Computed values

a dielectric-dependent hybrid with spin–orbit coupling run on PbGeO3/LaAl0.75Lu0.25O3 on PbGeO3(001) finished: computed Eg(PbGeO3) = 0.824 eV, computed Eg(LaAl0.75Lu0.25O3) = 5.604 eV
HSE06, corrected for spin-orbit coupling run on MgCu2-type NdPt2 finished: heat of formation = -1.14 eV/atom; vs lab value: formation enthalpy = -293.8 kJ/mol (powder, direct synthesis calorimetry)
r2SCAN with HSE06 band edges run on alpha-Ge3N4, Ge vacancy, Wyckoff position 6c at (0.09, 0.83, 0.3) (remark: further charges may be stable) finished: E(-3/-2) - E_VBM = 2.90 eV, E_CBM - E(-3/-2) = 0.89 eV, E(-4/-3) - E_VBM = 3.03 eV, E_CBM - E(-4/-3) = 0.77 eV
r2SCAN+rVV10 shifted to the HSE06 gap run on Ga1 Na1 Te2 (I4/mcm) finished: computed optical absorption onset relative to Eg = 1.32 eV, energy at which direct absorption first reaches 10 per micrometre = 2.46 eV, linear absorption coefficient (direct transitions, 589 nm) = 0.27 per μm, ideal solar cell efficiency for a 0.5 μm thick absorber with direct absorption only = 6.2 %
r2SCAN run on N2 O1 Ti2 (P1) finished: occupation n_3d per Ti atom = 2.1, band center ε_3d − E_VBM of occupied Ti states = -3.24 eV, occupation n_2p per O atom = 4.9, band center ε_2p − E_VBM of occupied O states = -4.02 eV, occupation n_2p per N atom = 4.1, band center ε_2p − E_VBM of occupied N states = -2.50 eV
r2SCAN+SOC run on N5 P1 Sc2 Si2 Sr2 (P1) (remark: doubtful) finished: hole conductivity effective mass (directional harmonic mean) = 1.494 m0
HSEsol run on Ni3 Sb1 Sn2 (Cmcm) finished: computed bandgap energy = 0.00 eV
r2SCAN+rVV10 run on In2 S4 Te1 (Pnna) finished: calculated density = 3.69 g cm⁻³, decomposition energy (negative if stable) = 172 meV per atom, cohesive energy = 3.25 eV/atom